First-principles data

compound & symmetry & system & measured & theory & volume per atom [Å³ per atom] \\
\hline
3C-silicon carbide & F$\bar{4}$3m & at 5 GPa & SiC (F-43m) at ambient pressure: volume = 10.35 Å³/atom (diffraction) & Tersoff (force field) & 9.9 \\